Calculated properties

| Compound | Space group | System | experimental value | Method | Cell volume per atom [Å3/atom] |
|---|---|---|---|---|---|
| C4H6Cl10Ge4 | P-1 | -1% uniaxial strain along [010] | - | r2SCAN+D3(BJ) | 19.3 |
| C2H5N2Cl | Cmc21 | - | - | r2SCAN+rVV10 | 10.4 |
| Ga3PAsSb | Cm | - | - | r2SCAN+SOC | 23.9 |
| NiMnSe2 | P4/mmm | - | - | r2SCAN+rVV10 | 17.9 |
| Tl3Sc2PaTe6 | C2/m | - | - | r2SCAN+rVV10 | 32.5 |
| Y7Fe4C9 | C2/m | - | - | DFT-r2SCAN | 14.9 |
| Rb2SnTe5 | I4/mcm | - | - | r2SCAN+rVV10 | 36.5 |
| Ag3Cu2NiSn2 | R3m | at 12 GPa | - | DFT-r2SCAN | 14.9 |
| delta-Er2S3 | P21/m | - | volume 22.95 Å³/atom (diffraction) | DFT (LDA) | 21.7 |
| NbSe2 | Pa-3 | - | NbSe2 (P-6m2): volume 21.56 Å³/atom (diffraction) | vdW-DF3-opt2 | 21.6 |
| Sr2Mg2Ga | C2/c | - | - | DFT-r2SCAN | 31.0 |
| Y3CuO6 | P-1 | - | - | DFT-PBEsol | 12.6 |
| ZrCoNi4 | F-43m | - | - | DFT-r2SCAN | 12.4 |
| FeSO3 | R-3 | - | volume 12.26 Å³/atom (diffraction) | r2SCAN+U | 12.3 |
| MgIrNiGa | F-43m | - | - | DFT-PBEsol | 13.4 |
| Mn3Au7 | C2/m | - | - | DFT-r2SCAN | 16.9 |